Within r2SCAN meta-GGA, AuSnZn2 (space group Cm, no. 8) is found to have a resistivity times mean free path along worst axis of 13.2 ×10⁻¹⁶ Ω m².
Within HSEsol, P2SnZn (space group P-4m2, no. 115) ((001) biaxial strain, ε = -1%) is found to have a calculated smallest direct gap of 1.364 eV. Measurements on unstrained P2SnZn (chalcopyrite, I-42d) find a band gap of 1.66 eV (at Γ).
As2Mn2Sr (space group P-3m1, no. 164) was studied in r2SCAN meta-GGA, where its spin moment of Mn equals 4.07 μB. Measurements on As2Mn2Sr (P-3m1) find an ordered moment of 3.6 μB (trigonal CaAl2Si2-type, for Mn, neutron diffraction).
Within r2SCAN meta-GGA, BaNbVO6 (space group P3) is found to have a highest polar longitudinal frequency of 836 cm-1.
Np2O2Se (space group P-3m1) was studied in r2SCAN meta-GGA, where its energy above hull equals 0.0 meV/atom, its cohesive energy equals 6.46 eV/atom, its density equals 10.1 g/cm³ and its formation energy with spin-orbit coupling equals -2.998 eV/atom.
C13H21NO2 (space group P-1) was studied in r2SCAN+rVV10, where its elastic constant (C44) equals 6.6 GPa, its elastic constant (C55) equals 10.3 GPa, its elastic constant (C66) equals 5.2 GPa, its elastic constant (C14) equals 2.1 GPa, its elastic constant (C15) equals 4.1 GPa and its elastic constant (C16) equals 2.9 GPa.
In22O32SnZn(02-21) surface (space group R3m, no. 160) was studied in r2SCAN+rVV10, where its surface energy equals 0.62 J/m2.
Within HSE06 hybrid DFT, C_{O} in K6O7Si2 (space group P2_1/c, no. 14) (site 2a: 0 0 0) is found to have a transition level above valence band (+2/+1) of 0.66 eV, a transition level below conduction band (+2/+1) of 4.59 eV, a transition level above valence band (+1/0) of 1.80 eV, a transition level below conduction band (+1/0) of 3.45 eV, a transition level above valence band (0/-1) of 3.64 eV and a transition level below conduction band (0/-1) of 1.62 eV.
BaMnO2Se (space group Cmcm) (at 600 K) was studied in r2SCAN meta-GGA, where its frequency below which heat is carried (50%) equals 76 cm-1 and its frequency below which heat is carried (90%) equals 322 cm-1.
Within r2SCAN meta-GGA, TiAl3-type Pt3V is found to have a nearest neighbours (Pt–Pt) of 2.73 Å and a nearest neighbours (V–Pt) of 2.73 Å.
Sc5Si2Sn (space group I4/mcm, no. 140) was studied in r2SCAN meta-GGA, where its nearest neighbours (Sc–Si) equals 2.75 Å, its nearest neighbours (Si–Si) equals 2.75 Å and its nearest neighbours (Sc–Sn) equals 3.05 Å.
Within r2SCAN meta-GGA, BaGa9Mn2 (space group P6/mmm, no. 191) is found to have a wavelength (dip in reflectance) of 570 nm and a reflectance (dip in reflectance) of 56 %.
Within r2SCAN+rVV10, CsErSe3Zn (space group Cmcm, no. 63) (at 600 kelvin) is found to have a lattice thermal conductivity of 0.79 W/(m K), an isotopically pure lattice thermal conductivity of 0.80 W/(m K), a lattice thermal conductivity in 100 nm grains of 0.69 W/(m K), a lattice thermal diffusivity of 0.56 mm²/s, an isochoric heat capacity of 1.41 MJ/(m³ K) and a heat capacity weighted anharmonic linewidth percent of frequency of 4.2.
RbK3Na2Sb2 (space group P3m1) was studied in DFT (PBEsol), where its lowest optical phonon at the zone centre (negative if imaginary) equals 39.33 cm⁻¹.
Within PET-OMat (a learned potential that was trained on PBE), at its own relaxed structure and not DFT's, rock-salt HK is found to have an energy of formation of -0.20 eV/atom. When it is measured, the formation enthalpy is -58 kJ/mol (cubic).
Within r2SCAN+rVV10, Pnma YF3(010) on P21/c SrBiO3(10-1) is found to have a work of separation of 1.03 J/m², a shortest distance across of 2.25 Å and an interface dipole of 1.40 eV.
Within r2SCAN+rVV10, La8As3P4 (space group C2/m) is found to have a resistivity times mean free path along worst axis of 40.8 ×10⁻¹⁶ Ω m².
Within HSE06 hybrid DFT, CdCu2Se3SiTe(110) surface (space group Cm, no. 8) (top layer a half layer of Te, then Cd, from the bulk band edges) is found to have a surface electron affinity of 3.65 eV.
Se3Sr2 (space group I4_1md, no. 109) was studied in r2SCAN meta-GGA, where its lowest optical phonon at the zone centre (negative if imaginary) equals 14.86 cm⁻¹.
Within r2SCAN meta-GGA, TiGe2 (space group I4/mmm) (on the lattice of MoGe2) is found to have a mean distance to the nearest neighbour of 2.687 Å and a mean distance from the Ti site to its 10 nearest neighbours of 2.713 Å.
Within r2SCAN+rVV10, KSeTl (space group Pmn2_1, no. 31) is found to have a density of 5.17 g/cm³, an energy above competing phases of 49 meV/atom and a cohesive energy of 2.82 eV/atom.
Ag7Au5 (space group Pmm2, no. 25) was studied in r2SCAN meta-GGA, where its states at the Fermi level equals 0.26 per eV per atom.
Within DFT-LDA, ordered SrAg4Zn0.5Hg0.5 (space group P-6m2, no. 187) is found to have a volume of 20.2 Å³/atom.
Within r2SCAN meta-GGA, the (110) surface of famatinite Cu3SbS4 (space group I-42m) (ending in S over 2 Cu) is found to have a work function of 5.56 eV.